DFT results

Task: estimate the r2SCAN+rVV10 result for KNbTe2 [P63/mmc].
Answer: shear modulus 32 GPa and elastic modulus 79 GPa

Q: What does DFT (r2SCAN) give for Cu2LuO4 [C2/c]?
A: The C44 is 68.4 GPa, the C55 is 80.9 GPa, the C66 is 75.1 GPa, the C15 is -33.1 GPa, the C25 is -3.3 GPa and the C35 is 21.5 GPa.

Q: What does r2SCAN+D3(BJ) give for AgH4WNS4 [I-4]?
A: The theoretical direct band gap is 2.146 eV.

Q: What does DFT (r2SCAN) give for Au12Cu6Ge [R-3]?
A: The Ge 4p orbital occupancy per atom is 2.9 and the centre of gravity of the occupied Ge 4p states with respect to the Fermi energy is -4.37 eV.

Task: estimate the DFT (r2SCAN) result for Fe5Mn2 [P-1].
Answer: shear modulus 59.7 GPa, elastic modulus 154 GPa, Poisson's ratio σ 0.29, volumetric mass density 7.46 g/cm³, bulk modulus B 121 GPa and universal anisotropy factor A_U 3.0

Q: What does DFT-PBEsol give for Ag substituting for Ge in thortveitite-type Sc2Ge2O7 [C2/m] (1 in 6)?
A: The theoretical max. energy gap near E_F is 2.543 eV and the theoretical ε(lowest unoccupied) − ε(highest occupied) is 0.212 eV.

Q: What does r2SCAN+rVV10 give for YNi2 (111) grown on SrCl2 (111)?
A: The shortest interfacial contact distance is 2.31 Å and the potential step due to the interface dipole is 0.892 eV.

Task: estimate the r2SCAN+rVV10 with HSE06 band edges result for P on As's site in zinc-blende InAs [F-43m] (in the growth that favours it most).
Answer: E_form at the VBM (q = 0) 0.04 eV

Task: estimate the HSE06 + spin-orbit coupling result for hole carriers in BeSiAsP [Cc].
Answer: thermopower S with 1e+18 carriers/cm³ at 600 K 597 μV/K, thermopower S with 1e+19 carriers/cm³ at 600 K 401 μV/K, thermopower S with 1e+20 carriers/cm³ at 600 K 219 μV/K and thermopower S with 1e+21 carriers/cm³ at 600 K 83 μV/K

Q: What does DFT (r2SCAN) give for silicon carbide [P4_2/mnm]?
A: The lattice parameter a is 5.287 Å, the lattice parameter c is 3.075 Å, the volumetric mass density is 3.098 g/cm³, the ⟨d_NN⟩ is 1.859 Å, the shortest C–neighbor distance in the first coordination shell is 1.859 Å and the longest C bond length in the first coordination shell is 1.906 Å.
In the lab, SiC (6H, P63mc) shows a density of 3.22 g/cm³ (ceramic, hot pressed, 92% 6H with minor other polytypes, minimal porosity).

Q: What does r2SCAN+U give for Mn2Li6O7 [P-1]?
A: The distance to the convex hull is 31 meV per atom and the volumetric mass density is 3.39 g/cm³.

Task: estimate the r2SCAN+rVV10 result for InMn2Tl2Se6 [C2/m].
Answer: mean atoms-in-molecules (AIM) charge on Tl 0.57 e, mean atoms-in-molecules (AIM) charge on Mn 1.19 e, mean atoms-in-molecules (AIM) charge on In 1.22 e and mean atoms-in-molecules (AIM) charge on Se -0.79 e

Q: What does DFT (r2SCAN) give for HfCuLa2S5 [Cmc2_1]?
A: The density of states at the Fermi energy is 0.18 per eV per atom.

Q: What does DFT (r2SCAN) give for B2 RhY?
A: The distance between the nearest yttrium and rhodium atoms is 2.96 Å.

Q: What does hybrid DFT (HSE06) give for a neutral P antisite on the S site in a sheet of CdAg2P2S6 (supercell of 33 atoms) (remark: doubtful)?
A: The IP is 6.25 eV.

Task: estimate the EAM (force field) result for bcc iron (-0.8% [111] uniaxial strain).
Answer: V/N 11.6 Å³/atom
Experiment gives unstrained Fe (Im-3m) a volume of 11.77 Å³/atom (300 K, diffraction).

Task: estimate the r2SCAN+U result for CuMnV4O12 [C2].
Answer: C46 -5.4 GPa

Task: estimate the r2SCAN+rVV10 result for SnCuLaTeSe2 [Cmcm].
Answer: m_e*[010] 0.42 m0, conduction-band effective mass along a 0.44 m0 and electron m* (∥ c) 2.2 m0

Q: What does DFT (r2SCAN) give for Al2MgLa3 [P-3m1]?
A: The La 5d projected DOS at the Fermi level (states/eV per La atom) is 0.74, the La 4f projected DOS at the Fermi level (states/eV per La atom) is 0.084 and the Al 3p projected DOS at the Fermi level (states/eV per Al atom) is 0.31.

Task: estimate the DFT (r2SCAN) result for SnNiS [Pca2_1].
Answer: shear modulus 64.8 GPa, elastic modulus 162 GPa, Poisson's ratio σ 0.25, volumetric mass density 6.81 g/cm³, bulk modulus B 109 GPa and universal anisotropy factor A_U 0.28

Task: estimate the DFT (r2SCAN) result for MnCo3Ga4 [P4/mmm].
Answer: Im ε_inter at ħω = 0.5 eV 30, Im ε_inter at ħω = 0.75 eV 27, Im ε_inter at ħω = 1 eV 25, Im ε_inter at ħω = 1.25 eV 23, Im ε_inter at ħω = 1.5 eV 21 and Im ε_inter at ħω = 2 eV 18

Task: estimate the DFT (r2SCAN) result for IrTiCa [P4/nmm].
Answer: Ca 3d projected DOS at the Fermi level (states/eV per Ca atom) 0.62, Ti 3d projected DOS at the Fermi level (states/eV per Ti atom) 1.81 and Ir 5d projected DOS at the Fermi level (states/eV per Ir atom) 0.39

Q: What does r2SCAN+rVV10 give for FrK2TaPo4 [I-42m]?
A: The theoretical band gap is 1.20 eV.

Q: What does r2SCAN+rVV10 give for MnCaBaS3 [Cmcm]?
A: The distance to the convex hull is 40 meV per atom, the cohesive energy of the solid is 4.86 eV per atom and the volumetric mass density is 3.70 g/cm³.